Simulation summary

Q: What does DFT-r2SCAN give for BaPtAuIn (R3m)?
A: The energy above hull is 76 meV/atom, the cohesive energy is 4.11 eV/atom, the states at Fermi level is 0.48 per eV per atom, the unenhanced Sommerfeld coefficient is 4.48 mJ/(mol K²), the density is 10.01 g/cm³ and the formation energy with spin-orbit coupling is -0.704 eV/atom.

Task: estimate the PBEsol+DMFT result for Ni3N (P6322).
Answer: electronic heat capacity coefficient γ 7.908 mJ/(mol K²)

Q: What does PBEsol+DMFT give for RuAgO3 (Pmmm)?
A: The electronic heat capacity coefficient γ is 11.270 mJ/(mol K²).

Task: estimate the r²SCAN+rVV10 result for P2TeSe6 (R3).
Answer: vibrational entropy (50 K) 63.0 J/(mol K), vibrational entropy (100 K) 145.8 J/(mol K), vibrational entropy (200 K) 262.8 J/(mol K), vibrational entropy (298 K) 342.0 J/(mol K), vibrational entropy (600 K) 491.4 J/(mol K) and vibrational entropy (1000 K) 603.9 J/(mol K)

Q: What does DFT-r2SCAN give for WFe4Rh (F-43m)?
A: The energy above hull is 179 meV/atom, the cohesive energy is 5.28 eV/atom, the states at Fermi level is 0.61 per eV per atom, the unenhanced Sommerfeld coefficient is 8.64 mJ/(mol K²), the density is 11.31 g/cm³ and the formation energy with spin-orbit coupling is 0.074 eV/atom.

Task: estimate the DFT-r2SCAN result for RhPtZn (Cm).
Answer: energy above hull 78 meV/atom, cohesive energy 4.54 eV/atom, states at Fermi level 0.52 per eV per atom, unenhanced Sommerfeld coefficient 3.69 mJ/(mol K²), density 14.21 g/cm³ and formation energy with spin-orbit coupling -0.333 eV/atom

Q: What does DFT-r2SCAN give for non-crystalline Fe80P13C7 (at.%) (remark: a learned potential made the glass)?
A: The vibrational entropy at 300 K is 3.31 k_B per atom and the zero-point energy is 42.5 meV/atom.

Q: What does PBEsol+DMFT give for A15 Mo3Al?
A: The electronic heat capacity coefficient γ is 4.536 mJ/(mol K²).

Q: What does PBEsol+DMFT give for the (110) surface of Co4PtAl5 (P4/mmm) (4.0 Å film)?
A: The electronic heat capacity coefficient γ is 56.10 mJ/(mol K²).

Q: What does PBEsol+DMFT give for RuI3 (P63/mcm)?
A: The electronic heat capacity coefficient γ is 14.452 mJ/(mol K²).

Task: estimate the DFT-r2SCAN result for YFeNiGe2 (I-4m2).
Answer: energy above hull 29 meV/atom, cohesive energy 4.81 eV/atom, states at Fermi level 0.61 per eV per atom, unenhanced Sommerfeld coefficient 7.20 mJ/(mol K²) and density 7.10 g/cm³

Task: estimate the DFT-r2SCAN result for Hf2VPt9 (P4/mmm).
Answer: energy above hull 12 meV/atom, cohesive energy 6.64 eV/atom, states at Fermi level 0.36 per eV per atom, unenhanced Sommerfeld coefficient 10.3 mJ/(mol K²), density 19.07 g/cm³ and formation energy with spin-orbit coupling -0.906 eV/atom

Q: What does PBEsol+DMFT give for PdSe (R-3m) (on the lattice of PtSe)?
A: The electronic heat capacity coefficient γ is 2.576 mJ/(mol K²).

Task: estimate the DFT-r2SCAN result for Sc2Ru2Al (Immm).
Answer: energy above hull 95 meV/atom, cohesive energy 5.40 eV/atom, states at Fermi level 0.63 per eV per atom, unenhanced Sommerfeld coefficient 7.40 mJ/(mol K²) and density 6.04 g/cm³

Task: estimate the DFT-r2SCAN result for fluorite-type AuAl2.
Answer: volume at 300 K 18.29 Å³/atom, density at 300 K 7.59 g/cm³, static bulk modulus 118 GPa, bulk modulus at 0 K 116 GPa, bulk modulus at 300 K 113 GPa and heat capacity at constant pressure at 300 K 70.2 J/(mol K)
Measurements on it find a volume of 18.00 Å³/atom (diffraction) and a density of 7.71 g/cm³ (fcc, X-ray density from lattice constant).

Q: What does DFT-r2SCAN give for TaIr2Pd (P4/mmm)?
A: The energy above hull is 105 meV/atom, the cohesive energy is 7.13 eV/atom, the states at Fermi level is 0.67 per eV per atom, the unenhanced Sommerfeld coefficient is 6.28 mJ/(mol K²), the density is 18.67 g/cm³ and the formation energy with spin-orbit coupling is -0.558 eV/atom.

Task: estimate the DFT-r2SCAN result for NiPt5Cu4 (P4/mmm).
Answer: energy above hull 19 meV/atom, cohesive energy 5.02 eV/atom, states at Fermi level 0.68 per eV per atom, unenhanced Sommerfeld coefficient 16.0 mJ/(mol K²), density 15.95 g/cm³ and formation energy with spin-orbit coupling -0.141 eV/atom

Task: estimate the PBEsol+DMFT result for Mg6Rh2Pt (P-3m1) (under biaxial strain of +1% in the (0001) plane).
Answer: electronic heat capacity coefficient γ 5.922 mJ/(mol K²)

Task: estimate the a learned potential, harmonic, on a structure that the potential relaxed and DFT didn't result for Sc4AgAlSi4 (P4/m).
Answer: ratio of the lowest phonon gap's upper edge to its lower (1 if there is no gap) by a learned potential 1.17, zero-point energy by a learned potential 44.5 meV per atom and vibrational entropy at 298 K by a learned potential 252 J/(mol K)

Task: estimate the r²SCAN+rVV10 result for Ba6BiS2I3 (C2/m).
Answer: energy above hull 8 meV/atom, cohesive energy 4.09 eV/atom, states at Fermi level 0.38 per eV per atom, unenhanced Sommerfeld coefficient 10.9 mJ/(mol K²), density 5.19 g/cm³ and formation energy with spin-orbit coupling -1.876 eV/atom

Task: estimate the PET-OMAD-S (machine-learned potential) result for BaSrW2O8 (I-4).
Answer: mean linear thermal expansion coefficient at 300 K 12.72 10⁻⁶/K, mean Grüneisen parameter at 300 K 1.169, heat capacity at constant pressure at 300 K 236.3 J/(mol K) and entropy at 298.15 K 303.6 J/(mol K)

Task: estimate the r²SCAN+rVV10 result for Ba2CePaP4 (P2/m).
Answer: energy above hull 1 meV/atom, cohesive energy 5.19 eV/atom, states at Fermi level 0.50 per eV per atom, unenhanced Sommerfeld coefficient 9.36 mJ/(mol K²), density 5.59 g/cm³ and formation energy with spin-orbit coupling -1.469 eV/atom

Q: What does DFT-r2SCAN give for Ba3Ca12Mg (P4/mmm)?
A: The energy above hull is 43 meV/atom, the cohesive energy is 2.02 eV/atom, the states at Fermi level is 1.11 per eV per atom, the unenhanced Sommerfeld coefficient is 41.8 mJ/(mol K²) and the density is 2.10 g/cm³.

Task: estimate the DFT-r2SCAN result for NiCu5Zn (Cm).
Answer: energy above hull 40 meV/atom, cohesive energy 3.69 eV/atom, states at Fermi level 0.37 per eV per atom, unenhanced Sommerfeld coefficient 6.02 mJ/(mol K²) and density 9.11 g/cm³

Task: estimate the DFT-r2SCAN result for Y4AsS3 (I4/mmm).
Answer: energy above hull 0.0 meV/atom, cohesive energy 5.70 eV/atom, states at Fermi level 0.41 per eV per atom, unenhanced Sommerfeld coefficient 7.68 mJ/(mol K²) and density 4.96 g/cm³

Q: What does DFT-r2SCAN give for CaCu5 (P6/mmm)?
A: The energy above hull is 0.0 meV/atom, the cohesive energy is 3.71 eV/atom, the states at Fermi level is 0.38 per eV per atom, the unenhanced Sommerfeld coefficient is 5.40 mJ/(mol K²) and the density is 6.72 g/cm³.

Q: What does DFT-PBEsol give for B2CS (I-42d)?
A: The lowest optical phonon at the zone centre (negative if imaginary) is 387.4 cm⁻¹, the mean linear thermal expansion coefficient at 300 K is 3.161 10⁻⁶/K, the thermal expansion coefficient across the c axis at 300 K is 3.576 10⁻⁶/K, the thermal expansion coefficient along the c axis at 300 K is 2.332 10⁻⁶/K, the mean Grüneisen parameter at 300 K is 0.874 and the heat capacity at constant pressure at 300 K is 50.56 J/(mol K).

Q: What does r²SCAN+rVV10 give for 6H-CdI2 (P3m1)?
A: The vibrational entropy (50 K) is 38.1 J/(mol K), the vibrational entropy (100 K) is 78.6 J/(mol K), the vibrational entropy (200 K) is 127.2 J/(mol K), the vibrational entropy (298 K) is 156.3 J/(mol K), the vibrational entropy (600 K) is 208.2 J/(mol K) and the vibrational entropy (1000 K) is 246.3 J/(mol K).
In the lab, CdI2 (CdI2 type, P-3m1) shows a standard entropy of 38.5 cal/(mol K) (298 K).

Task: estimate the DFT-r2SCAN result for Hf6MnGe2 (P-62m).
Answer: energy above hull 63 meV/atom, cohesive energy 5.91 eV/atom, states at Fermi level 0.53 per eV per atom, unenhanced Sommerfeld coefficient 11.25 mJ/(mol K²), density 12.13 g/cm³ and formation energy with spin-orbit coupling -0.451 eV/atom

Q: What does r²SCAN+rVV10 give for Sr2ZnAsP (Cmc21)?
A: The isochoric heat capacity (50 K) is 43.0 J/(mol K), the isochoric heat capacity (100 K) is 86.0 J/(mol K), the isochoric heat capacity (200 K) is 112.0 J/(mol K), the isochoric heat capacity (298 K) is 118.5 J/(mol K), the isochoric heat capacity (600 K) is 123.0 J/(mol K) and the isochoric heat capacity (1000 K) is 124.0 J/(mol K).

Task: estimate the DFT-r2SCAN result for HfCu8In3 (R3m).
Answer: energy above hull 0.0 meV/atom, cohesive energy 3.84 eV/atom, states at Fermi level 0.24 per eV per atom, unenhanced Sommerfeld coefficient 6.7 mJ/(mol K²), density 9.84 g/cm³ and formation energy with spin-orbit coupling -0.111 eV/atom

Q: What does r²SCAN+rVV10 give for Ca2MgBi2 (Cmc21)?
A: The vibrational entropy (50 K) is 37.5 J/(mol K), the vibrational entropy (100 K) is 88.5 J/(mol K), the vibrational entropy (200 K) is 161.0 J/(mol K), the vibrational entropy (298 K) is 208.0 J/(mol K), the vibrational entropy (600 K) is 293.0 J/(mol K) and the vibrational entropy (1000 K) is 356.5 J/(mol K).